Calculated properties

Within DFT-r2SCAN, BaNiP₂V in I-4m2 (+1.6% biaxial strain in the (110) plane, other dimensions held) is found to have a magnetization M of 0.2 Bohr magnetons per atom.

Mn3CoNi12 in P4/mmm was studied in DFT-r2SCAN, where its magnetization M equals 1.3 Bohr magnetons per atom.

LuRh₂ Laves phase was studied in r2SCANh, where its magnetization M equals 0.0 Bohr magnetons per atom.

Within DFT-r2SCAN, C₅Nb₃P₆Ta₇ in P2/m is found to have a magnetization M of 0.0 Bohr magnetons per atom.

Within DFT-r2SCAN, tetragonal NaTaO3 in P4/mbm is found to have a magnetization M of 0.0 Bohr magnetons per atom.

Within RPBE, BaCoF4 in Cmc21 (remark: in its own antiferromagnetic order) is found to have a magnetization M of 0.0 Bohr magnetons per atom.

Within DFT-r2SCAN, AmH₆Mg₂ in P4/mmm is found to have a magnetization M of 0.0 Bohr magnetons per atom.

chalcopyrite MgP₂Si was studied in r2SCANh, where its magnetization M equals 0.0 Bohr magnetons per atom.

CFe₂SiTh in Cmcm was studied in DFT-r2SCAN, where its magnetization M equals 0.0 Bohr magnetons per atom.

Co₂MnNi in I-4m2 was studied in DFT-PBEsol, where its magnetization M equals 0.9 Bohr magnetons per atom.

CeH₄La in P4/mmm was studied in DFT-r2SCAN, where its magnetization M equals 0.0 Bohr magnetons per atom.

W3CoNi4 in P4/mmm (on the lattice of Fe3CoNi4) was studied in DFT-PBEsol, where its magnetization M equals 0.3 Bohr magnetons per atom.

F₆FeMg in R-3 was studied in r2SCAN+rVV10, where its magnetization M equals 0.5 Bohr magnetons per atom.

Within DFT-HSE06, AgTi in Pmma is found to have a magnetization M of 0.8 Bohr magnetons per atom.

FeGeMg in P4/nmm was studied in DFT-r2SCAN, where its magnetization M equals 0.8 Bohr magnetons per atom.

Within r2SCAN+U+rVV10, Fe(H3PO4)2(H2PO4)2 in P-1 is found to have a magnetization M of 0.1 Bohr magnetons per atom.

Cu₃O₅Sr₂ in Immm was studied in DFT-r2SCAN, where its magnetization M equals 0.0 Bohr magnetons per atom.

Within DFT-r2SCAN, Ni2Pd3 in C2/m is found to have a magnetization M of 0.6 Bohr magnetons per atom.

Ir₃Np₂Zn in R-3m was studied in DFT-r2SCAN, where its magnetization M equals 1.2 Bohr magnetons per atom.

Co₂Ni₂Ru in R-3m (-0.8% biaxial strain in the (0001) plane) was studied in DFT-PBEsol, where its magnetization M equals 0.8 Bohr magnetons per atom.

Within DFT-r2SCAN, Si₄TcV in P6₄22 is found to have a magnetization M of 0.0 Bohr magnetons per atom.

BaCu₃O₄ in Cmmm (+3% biaxial strain in the (010) plane) was studied in PBEsol+SOC, where its magnetization M equals 0.1 Bohr magnetons per atom.

layered perovskite O₄RuSr₂ was studied in DFT-PBEsol, where its magnetization M equals 0.0 Bohr magnetons per atom.

Ba3In2PuO9 in P-3m1 was studied in DFT-r2SCAN, where its magnetization M equals 0.0 Bohr magnetons per atom.

Within r2SCAN+U, F₆K₂NaNi in I4/mmm is found to have a magnetization M of 0.1 Bohr magnetons per atom.

FeNb₆Sn₂ in P-62m was studied in DFT-r2SCAN, where its magnetization M equals 0.0 Bohr magnetons per atom.

LiBiSe2 in P3m1 was studied in r2SCAN+rVV10, where its magnetization M equals 0.0 Bohr magnetons per atom.

Within AM05, Ti2FeCoAl8 in I4/mmm is found to have a magnetization M of 0.1 Bohr magnetons per atom.

Within DFT-r2SCAN, AuCo₃N in Pm-3m is found to have a magnetization M of 1.0 Bohr magnetons per atom.

FeSi64 in P-43m was studied in DFT-r2SCAN, where its magnetization M equals 0.0 Bohr magnetons per atom.

TiAl3-type Pd₃Ta was studied in DFT (LDA), where its magnetization M equals 0.0 Bohr magnetons per atom.

Within DFT-r2SCAN, Mn2SiGe in P21 (+1.6% biaxial strain in the (001) plane) is found to have a magnetization M of 1.1 Bohr magnetons per atom. Experimentally, unstrained MnSi0.5Ge0.5 (alloy, B20 cubic chiral, P213) has a saturation moment per atom of 0.5 μB (high-field magnetization).